Calculated properties

* NiV2Se6 (nickel vanadium selenide) (space group C2/m), spin-orbit: if heavy: r2SCAN with the coupling to phonons electronic heat capacity coefficient calculated with r2SCAN, after any correction for spin-orbit interaction 8.62 mJ/(mol K²)
* Cs2O12TeW3 (space group P63): HSE06+D3 calculated E_gap 4.08 eV
* LiIrSe2 (lithium iridium selenide) (space group P-3m1), on the lattice of LiIrS2: hybrid DFT (HSE06) calculated minimum direct energy gap 1.852 eV
* Ba2Pt3AgSi4 (barium platinum silver silicide) (space group P-4m2): DFT (r2SCAN) E_form -0.71 eV/atom
* YScGaGe (yttrium scandium gallium germanide) (space group Amm2): DFT (r2SCAN) n(Ga 4p) per atom summed over filled states 2.4, mean energy of the filled gallium 4p states measured from the Fermi level -2.37 eV, n(Ge 4s) per atom summed over filled states 1.3, mean energy of the filled germanium 4s states measured from the Fermi level -8.71 eV, n(Ge 4p) per atom summed over filled states 3.1, mean energy of the filled germanium 4p states measured from the Fermi level -2.66 eV
* BaMg5As4 (barium magnesium arsenide) (space group P-3m1): DFT (r2SCAN) vibrational Helmholtz free energy at 50 K 32 meV/atom, vibrational Helmholtz free energy at 100 K 28 meV/atom, vibrational Helmholtz free energy at 200 K 10 meV/atom, vibrational Helmholtz free energy at 298 K -19 meV/atom, vibrational Helmholtz free energy at 600 K -152 meV/atom, vibrational Helmholtz free energy at 1000 K -386 meV/atom
* orthorhombic perovskite CaCoO3: r2SCAN+U max. atomic-sphere spin moment ms 2.27 μ_B, altermagnetic stabilisation energy, min E_other − min EAM -32 meV per magnetic atom
* Ni-Cu-Ga compound Ni5Cu2Ga (space group I4/mmm): r2SCAN + SOC net spin magnetization 0.23 T
* Mg14FeVO16 (magnesium iron vanadium oxide) (space group P4/mmm): r2SCAN+U E above hull 30 meV/atom, density 3.87 g/cm3
* Nb4N5 (niobium nitride) (space group I4/m): r2SCAN, quasi-harmonic to first order r²SCAN orientation-averaged coefficient of linear thermal expansion at 300 K 6.7 10⁻⁶/K, average linear thermal expansion coefficient from 300 to 1000 K calculated with r2SCAN 8.0 10⁻⁶/K, r2SCAN Grüneisen parameter γ at 300 K 2.02, r2SCAN thermal pressure coefficient at 300 K 5.61 MPa/K
* AsCsF4 (100) (space group C2), 7.6 Å film: HSEsol+SOC surface ionization potential (IP) 7.76 eV
* Ni0.25Mg0.75Ta2O6 (space group P42/mnm), chemically disordered alloy: r2SCAN+U alloy mixing energy E_mix 0.0 meV/atom, interaction parameter Ω -0.001 eV per shared site, density 7.96 g/cm3, relative volume deviation from Vegard's law 0.0 %
* I4/mmm In(001) on I-4 ZnIn2Se4(100): r2SCAN+rVV10 (remark: this method failed a lab check: work of separation) interface separation energy 0.566 J/m2
* CoS (cobalt sulfide) (space group P4/nmm): r2SCAN+rVV10 magnetization M 0.00 μB per atom
* δ-TaNi3 (001) grown on tetragonal ThOTe (001): r2SCAN+rVV10 (remark: this method failed a lab check: work of separation) interface separation energy 1.44 J/m2
* GeNb2Se6 (space group C2/m): r2SCAN+rVV10 electric field gradient (EFG) Vzz at germanium nuclei 1.93 ×10²¹ V/m², EFG asymmetry parameter η at the Ge site 0.29, magnitude of e²qQ/h at the Ge site 9.14 MHz, highest NQR transition frequency for Ge 1.51 MHz, electric field gradient (EFG) Vzz at niobium nuclei -4.38 ×10²¹ V/m², EFG asymmetry parameter η at the Nb site 0.68
* Hg3TeI4 (space group Cc): r2SCAN+rVV10 bulk elastic modulus 10 GPa
* GeMg2O4 (space group Imma), +2% uniaxial strain along [001]: r2SCAN+D3(BJ) atomic volume 10.2 Å³ per atom [experiment: unstrained GeMg2O4 (Fd-3m): volume = 10.01 Å³/atom (diffraction)]
* Mg-Pd-Au compound Mg4PdAu5 (space group P4/mmm): DFT (r2SCAN) atomic volume 17.2 Å³ per atom
* La3YP4 (lanthanum yttrium phosphide) (space group P2/c): r2SCAN+rVV10 single-crystal elastic constant C46 18.1 GPa
* BiRuSe (bismuth ruthenium selenide) (space group P21/c), P(Se) defect, in the growth that favours it most: r2SCAN with HSE06 band edges defect formation energy with EF halfway between the VBM and CBM 0.72 eV
* amorphous Hf72Al28 oxide: r2SCAN+rVV10 (remark: a learned potential made the glass) electronic dielectric constant 4.06, static permittivity εs 18.8
* Br4Cl2Tl2W (space group C2/m): r2SCAN+U+rVV10 electron effective mass for density of states calculations 2.3 mₑ, effective conduction band density of states (300 K) 8.6e+19 cm^-3, energy offset of the next same-spin conduction band 1.03 eV, hole eff. mass 1.7 mₑ, DOS effective mass m*_DOS (holes) 2.6 mₑ, effective DOS Nv (T = 300 K) 1.1e+20 cm^-3
* Rb2PdC2 (rubidium palladium carbide) (space group P-3m1): r2SCAN shifted to the HSE06 gap refractive index n (λ → ∞) 2.17, high-frequency dielectric constant ε∞ 4.70, refractive index n (λ = 589 nm) 2.53, birefringence Δn at long wavelengths 0.677, optical anisotropy Δn (589 nm) 1.223, direct-transition absorption onset at α = 1 × 10⁴ cm⁻¹ 2.42 eV
* Ni-Pt-Zn compound Ni2Pt9Zn (space group P4/mmm): DFT (r2SCAN) N_3d(EF) of Ni in states/(eV·Ni atom) 1.76, N_5d(EF) of Pt in states/(eV·Pt atom) 0.91, N_3d(EF) of Zn in states/(eV·Zn atom) 0.010
* PrNiGe2 (space group Cmcm): DFT (r2SCAN) unscreened Drude ħω_p 4.45 eV, minimum principal-axis bare plasma energy ħω_p,min 3.54 eV, first (lowest) plasmon energy 15.65 eV, solar energy absorption of an opaque layer 46 %, visible transmittance T_vis at a film thickness of 10 nm 27 %, width of the hyperbolic frequency range 0.00 eV
* CaAl2O4 (calcium aluminum oxide) (space group P21/m): DFT (r2SCAN) lowest zone-center optical phonon frequency (negative if imaginary) 157.1 cm^-1, mean electronic dielectric constant ε∞ 3.083, n_avg (long-wavelength limit, mean over directions) 1.756 [experiment: CaAl2O4 (P21/c): refractive index = 1.643 (at 589 nm, single value)]
* PtSeTe, 2D slab: hybrid DFT (HSE06) calculated minimum direct energy gap 1.311 eV
* BiScSe2 (bismuth scandium selenide) (space group R-3m): r2SCAN+rVV10 atomic volume 27.2 Å³ per atom
* Ti2InC (titanium indium carbide) (space group P63/mmc), (0001) facet, terminated by Ti over C: DFT (r2SCAN) WF 4.68 eV
* Fe-Sn compound Fe2Sn (space group P-3m1): DFT-PBEsol atomic volume 13.7 Å³ per atom [experiment: Fe2Sn (P63/mmc): volume = 13.45 Å³/atom (diffraction)]
* tetragonal KN3, electron carriers: HSE06 + SOC Seebeck coefficient S at T = 900 K and doping concentration 1e+18 cm⁻³ -697 uV/K, Seebeck coefficient S at T = 900 K and doping concentration 1e+19 cm⁻³ -499 uV/K, Seebeck coefficient S at T = 900 K and doping concentration 1e+20 cm⁻³ -307 uV/K, Seebeck coefficient S at T = 900 K and doping concentration 1e+21 cm⁻³ -153 uV/K